DFT results

Crystal	Space group	experiment	Theory	Remark	Formation energy [eV per atom]
Co1 Zn2 Zr3	P4/mmm, no. 123	-	r2SCAN	not the ground state; doubtful	-0.3
Cu4 Ga3 Si1 Y2	P-4m2, no. 115	-	r2SCAN	-	-0.5
C3H8ClNO4	P21/c, no. 14	-	r2SCAN+rVV10	-	-0.2
Mg3 O7 Ti2	Cmc21, no. 36	-	r2SCAN	-	-3.1
Cu2 Ga2 S1 Se3	C2, no. 5	-	HSE06	-	-0.7
Eu2 P3 Zn2	C2/m, no. 12	-	r2SCAN	-	-1.0
Ag2 Au1 F6 K3	C2/m, no. 12	-	WC	doubtful: it includes the strain energy of another functional's geometry	-1.7
Al1 Hg1 Sb3 Si1	P3m1, no. 156	-	r2SCAN+rVV10	-	0.0
beta-brass (CuZn)	Pm-3m, no. 221	formation enthalpy = -23.9 kJ/mol	HSEsol	-	-0.1
Ag3 In1 Zn3	P63/m, no. 176	-	r2SCAN	-	0.0
Au1 Ni2 Y3	P4/mmm, no. 123	-	r2SCAN	-	-0.5
As1 O3 Y1	R3m, no. 160	-	LDA	-	-2.6
Cu2NiSn	Fm-3m	Cu2NiSn (alloy, Fm-3m): formation enthalpy = -56.39 kJ/mol (298 K, tin solution drop calorimetry)	r2SCANh	-	0.1
L12 AgAu3	Pm-3m	-	r2SCAN	-	-0.1
ordered Si0.5Sn0.5	P4122, no. 91	-	rSCAN	doubtful: it includes the strain energy of another functional's geometry	0.2
Ag2 Rb2 S4 Zr1	C222, no. 21	-	r2SCAN+rVV10	-	-1.2